formula	symmetry	case	theory	remark	result	experimental value
B4BiAsSb2	Amm2	-0.8% biaxial strain in the (001) plane	r2SCAN	-	theoretical VBM–CBM gap 0.57 eV	-
Ca2 Ge2 O10 Ti1 Zr1	P-1	-	r2SCAN	without LO-TO splitting	highest Γ-point phonon frequency 873 cm^-1	-
La-Mg-Bi compound LaMg3Bi3	P63/m	-	r²SCAN + spin-orbit coupling	-	valence-band spin splitting 0.00 meV; valence-band linear Rashba/Dresselhaus spin-splitting coefficient 0.00 eV Å; conduction-electron spin splitting 0.00 meV; SOC-induced spin-splitting parameter α (conduction band) 0.00 eV Å	-
Se4 Te1 Ti2 V1	P-1	-	r²SCAN+rVV10	-	theoretical density 5.50 g/cm^3; decomposition energy (negative if stable) 35 meV atom⁻¹; cohesion energy 4.65 eV atom⁻¹; density of states at the Fermi level 0.20 per eV per atom	-
SrCu	Pm-3m	-	PBEsol	-	bulk modulus B0 34 GPa	-
terbium oxysulfide	P-3m1	-	r2SCAN	-	number of 5d electrons per terbium atom in filled states 1.4; occupied Tb 5d band center relative to the valence band maximum -2.91 eV; number of 2p electrons per oxygen atom in filled states 4.9; occupied O 2p band center relative to the valence band maximum -2.61 eV; number of 3p electrons per sulfur atom in filled states 4.8; occupied S 3p band center relative to the valence band maximum -1.48 eV	-
sodium antimonide (NaSb)	P21/c	-	r²SCAN+rVV10	-	formation energy from the elements -0.44 eV atom⁻¹	formation enthalpy -66.2 kJ/mol (at 298 K)
C24H10Cr2F4O10P2	P-1	-	HSE06	-	theoretical smallest direct band-gap energy Eg,dir 4.10 eV; theoretical energy gap including spin-orbit interaction 4.09 eV	-
Bi2 Cl1 Er1 O4	P4/mmm	erbium vacancy	HSE06	further charges may be stable; 4f levels left out	charge-state transition level (+3/+1) referenced to the VBM 0.40 eV; charge-state transition level (+3/+1) under the CBM 2.05 eV; charge-state transition level (+1/-3) referenced to the VBM 0.91 eV; charge-state transition level (+1/-3) under the CBM 1.54 eV	-
a-Sc–O (40 at.% Sc and 60 at.% O)	-	holes trapped by the film itself	HSE06	this method failed its lab check; a learned potential made the glass	standard deviation of the (+2/+1) trap level above EV among sites 0.27 eV; standard deviation of the (+1/0) trap level above EV among sites 0.07 eV; standard deviation of the (+2/0) trap level above EV among sites 0.16 eV	-
Au1 F16 H4 Sb2	P-1	-	r²SCAN+rVV10	-	number of 5d electrons per gold atom in filled states 9.2; occupied Au 5d band center relative to the valence band maximum -1.89 eV; number of 5s electrons per antimony atom in filled states 0.6; occupied Sb 5s band center relative to the valence band maximum -8.55 eV; number of 5p electrons per antimony atom in filled states 0.8; occupied Sb 5p band center relative to the valence band maximum -5.19 eV	-
Al4 Ge1 O8	C2/m	chromium-on-aluminum substitution, most favourable growth environment for this defect, position 4i, (x, y, z) = (0.46, 0, 0.29)	r²SCAN with HSE06 band edges	-	defect formation energy with EF halfway between the VBM and CBM 1.94 eV	-
tantalum gold sulfide (Ta5AuS)	F-43m	-	r2SCAN	-	ratio of absorption cross-section to particle volume for a small sphere suspended in water at wavelengths of 400 to 700 nm 11 μm²/μm³; ratio of absorption cross-section to particle volume for a small sphere suspended in water at wavelengths of 700 to 1350 nm 4.3 μm²/μm³	-
B3 Be4 Cs1 O9	Pnma	600 K	r2SCAN	-	phonon frequency below which 50% of the heat is carried for a grain size of 100 nm 168 cm^-1; phonon frequency below which 90% of the heat is carried for a grain size of 100 nm 552 cm^-1	-
wurtzite indium antimonide	-	under uniaxial strain of -0.75% in the [0001] direction	r2SCAN	doubtful: differences from other cells or methods may come from unequal k-meshes, smearings or other settings; without LO-TO splitting	highest Γ-point phonon frequency 176 cm^-1	unstrained InSb (zincblende, F-43m): highest zone-centre phonon 179.6 cm⁻¹ (300 K, polarized micro-Raman)
lithium barium arsenide (LiBaAs)	P-6m2	-	HSE06 + spin-orbit coupling	-	intrinsic carrier concentration ni at T = 600 K 1.9e+14 cm⁻³; intrinsic carrier concentration ni at T = 900 K 2.9e+16 cm⁻³	-
niobium tungsten molybdenum selenide (NbWMoSe6)	Cm	-2% (010) biaxial strain	r²SCAN+D3(BJ)	-	near-Fermi-level density of states (DOS, window half-width ≈ 0.2 eV) 0.393 states/eV per atom; energy difference ΔE with respect to the unstrained lattice 6.672 meV atom⁻¹; half-trace of the in-plane stress tensor (compression negative) -2.670 GPa	-
sodium tellurate	P21/c	-	r2SCAN	-	theoretical lowest direct energy gap with spin–orbit effects 2.82 eV	-
Pd-Cu-In compound Pd2CuIn	P3m1	-	PET-MAD-S 1.6 (machine-learned potential)	-	lowest optical phonon frequency at Γ (imaginary shown as negative) 68.72 cm^-1	-
zinc-blende aluminum arsenide	F-43m	-	PET-OMAD-S (machine-learned potential)	without LO-TO splitting	highest Γ-point phonon frequency 350 cm^-1	highest zone-centre phonon 363 cm⁻¹ (zinc blende, Raman)
Lu-Ag-Sn compound LuAgSn	P63mc	-	HSE06	-	theoretical VBM–CBM gap 0.00 eV	-
ZnInPS	R3m	O on P's site, in the growth that favours it most	r²SCAN with HSE06 band edges	further charges may be stable	formation energy E_f of the defect with charge +1 for a Fermi level at the top of the valence band 0.06 eV; formation energy E_f of the defect with charge -1 for a Fermi level at the top of the valence band 2.88 eV	-
rock-salt SnTe	Fm-3m	As substituting for Sn, 1 in 16	HSE06	-	theoretical gap between the highest occupied and lowest unoccupied levels 0.000 eV	-
Co-Cu compound Co7Cu	R-3m	gallium-on-cobalt substitution (site 4 of 4), Ga doping level: 14.3%	PBEsol	-	near-Fermi-level density of states (DOS, window half-width ≈ 0.4 eV) 0.965 states/eV per atom; spin polarization near the Fermi level -58.40 %; net spin magnetisation per cell 9.462 μ_B; largest on-site spin moment 1.698 μ_B	-